DFT results

At the DFT (r2SCAN) level, bridgmanite (MgSiO3) (space group Pnma) shows a cell volume per atom of 8 Å3/atom. In experiments on MgSiO3 (Pnma), the volume is 8.13 Å³/atom (diffraction).
According to DFT (PBEsol), ordered Si0.25Ge0.75 (space group R3m, no. 160) has a cell volume per atom of 22 Å3/atom.